DFT results

r²SCAN gives Sc2MgIr4Ga [P4/mmm] a ħω_ph at 50% of cumulative ρ(77 K) of 13 meV.
r²SCAN gives tetragonal Co2DySi2 [No. 139] a V/N of 14.4 Å3/atom. Experiment gives it a volume of 15.10 Å³/atom (diffraction).
GGA-PBEsol predicts that orthorhombic BaSi2 [Pnma] (remark: without LO-TO splitting) has a highest phonon wavenumber at q = 0 (without LO–TO splitting) of 486 cm^-1. In experiments on BaSi2 (orthorhombic, Pnma), the highest zone-centre phonon is 486 cm⁻¹ (film, Raman microscopy).
r2SCAN+rVV10 with HSE06 band edges gives R-3m MgCN2(01-12) on P4/nmm AgLaOS(102) a valence-band edge of the film above that of the substrate of -1.26 eV and a conduction-band edge of the film above that of the substrate of 1.37 eV.
r²SCAN gives orthorhombic La3MnSi2 [No. 62] a lanthanum 5d occupation number per atom of 2.2, a normalized first moment of the occupied La 5d projected density of states about EF of -1.75 eV, a lanthanum 4f occupation number per atom of 0.1, a normalized first moment of the occupied La 4f projected density of states about EF of -1.36 eV, a manganese 3d occupation number per atom of 5.5 and a normalized first moment of the occupied Mn 3d projected density of states about EF of -3.13 eV.
r²SCAN gives a-Fe46Co31B23 (at.%) (remark: a learned potential made the glass) a mass density of 7.661 g/cm³, an average coordination number of 12.215, a bond length averaged over all bonds of 2.435 Å and a formation energy of -0.012 eV/atom.
HSE06 gives triclinic CaGe2O5 [No. 2] a calculated min. direct gap of 4.66 eV and a calculated energy gap including spin-orbit interaction of 4.63 eV.
r²SCAN predicts that monoclinic Ag2NpO6Pb2 [No. 12] has an on-site magnetic moment m_Np of 0.87 μ_B.
r2SCAN+rVV10 predicts that RbKHgZnAs2 [P3m1] has a zz component of the Rb electric-field-gradient tensor in its principal axis system of -3.44 ×10²¹ V/m², an asymmetry parameter of the electric field gradient at Rb of 0.00, a modulus of the rubidium nuclear quadrupole coupling e²Qq/h of 11.1 MHz, a highest zero-field quadrupole resonance frequency of the Rb nuclei of 5.55 MHz, a zz component of the K electric-field-gradient tensor in its principal axis system of -0.76 ×10²¹ V/m² and an asymmetry parameter of the electric field gradient at K of 0.00.
r²SCAN gives Li2Sn3(P2O7)2 [P-1] a tin 5s occupation number per atom of 1.8, an occupied Sn 5s band centre relative to the VBM of -3.60 eV, a tin 5p occupation number per atom of 1.0, an occupied Sn 5p band centre relative to the VBM of -4.36 eV, a phosphorus 3p occupation number per atom of 1.1 and an occupied P 3p band centre relative to the VBM of -6.36 eV.
r²SCAN predicts that cubic Ga2Ni6Sm3 [No. 229] has an average QTAIM charge of Sm of 1.22 e, an average QTAIM charge of Ni of -0.50 e and an average QTAIM charge of Ga of -0.30 e.
GGA-PBEsol predicts that the tetragonal CoMo2Ti3(101) surface [No. 123] (11.6 Å film) has a magnetic moment per atom of 0.00 μ_B/atom.
PET-OMat-S (machine-learned potential) gives NaCl-type AsSn a formation energy per atom of -0.05 eV/atom.
r2SCAN+rVV10 with HSE06 band edges predicts that an oxygen substitutional on arsenic in orthorhombic As4Ca3In2 [No. 58] (site 4g at 0.26 0.57 0, in the growth that favours it most) has an energy of formation for net charge +1 with the electron chemical potential at the VBM of 1.78 eV, an energy of formation for net charge 0 with the electron chemical potential at the VBM of 2.25 eV and an energy of formation for net charge -1 with the electron chemical potential at the VBM of 2.74 eV.
GGA-PBEsol gives tetragonal MnPd8 [No. 139] (-1% biaxial strain in the (110) plane) a density of states within about 0.2 eV of the Fermi energy of 1.397 states/eV per atom, a spin polarization around the Fermi energy of 14.55 %, a maximum atom-resolved spin moment of 3.859 μ_B, an elastic strain energy of 1.530 meV atom⁻¹ and a ⟨σ∥⟩ (tension positive) of -1.771 GPa.
GGA-PBEsol predicts that Ba2Ag3Ga [Pmm2] has a lowest ω_opt(Γ) (< 0 if imaginary) of 60.99 cm^-1.
r2SCAN+rVV10 shifted to the HSE06 gap gives orthorhombic Ba4HgI5 [No. 71] a long-wavelength refractive index of 2.51, an ε_inf of 6.32, an index of refraction at 589 nm of 2.00, a birefringence in the long-wavelength limit of 0.165, a birefringence value (Δn) at λ = 589 nm of 0.935 and a photon energy at which the direct absorption coefficient reaches 1 μm⁻¹ of 0.71 eV.
r2SCAN with spin–orbit coupling gives monoclinic Lu2O3 [C2/m] a spin-orbit-induced spin splitting in the valence band of 0.00 meV, a VB spin-splitting coefficient α of 0.00 eV Å, a spin-splitting energy ΔE (CB) of 0.00 meV and a CB spin-splitting coefficient α of 0.00 eV Å.
r2SCAN+rVV10 gives monoclinic C16H12CoN2O4 [No. 9] a NV (300 K) of 2.6e+20 per cm³, a spacing between the uppermost valence band and the next one of like spin of 0.00 eV and an energy spacing ΔE between the α- and β-spin valence-band tops of 0.57 eV.
r²SCAN gives Zr3Ta4C7 [P-1] a unit cell dimension a of 3.223 Å, a cell parameter along the b axis of 3.223 Å and a unit-cell parameter c of 18.56 Å.
r²SCAN predicts that rhombohedral Al2S5SeZn3 [No. 146] (remark: signs depend on the cell's orientation) has a linear electrooptic coefficient r51 (ionic term) of 0.32 pm/V, a linear electrooptic coefficient r13 (ionic term) of 0.17 pm/V, a linear electrooptic coefficient r11 (ionic term) of 0.32 pm/V, a linear electrooptic coefficient r41 (ionic term) of 0.12 pm/V and a linear electrooptic coefficient r22 (ionic term) of -0.05 pm/V.
HSE06 predicts that monoclinic Si [No. 12] (+1.2% biaxial strain in the (010) plane) has a lowest ω_opt(Γ) (< 0 if imaginary) of 106.5 cm^-1.
r2SCAN+rVV10 predicts that cubic At6Fr2NaSc [No. 225] has a zz component of the Fr electric-field-gradient tensor in its principal axis system of 0.00 ×10²¹ V/m², a zz component of the Na electric-field-gradient tensor in its principal axis system of 0.00 ×10²¹ V/m², a zz component of the Sc electric-field-gradient tensor in its principal axis system of 0.00 ×10²¹ V/m², a zz component of the At electric-field-gradient tensor in its principal axis system of 45.9 ×10²¹ V/m² and an asymmetry parameter of the electric field gradient at At of 0.00.
r²SCAN gives orthorhombic AlCuF6K [No. 62] an energy above the ground-state hull of 0.0 meV atom⁻¹, a cohesive energy of 4.57 eV/atom and a ρ of 3.56 g/cm³.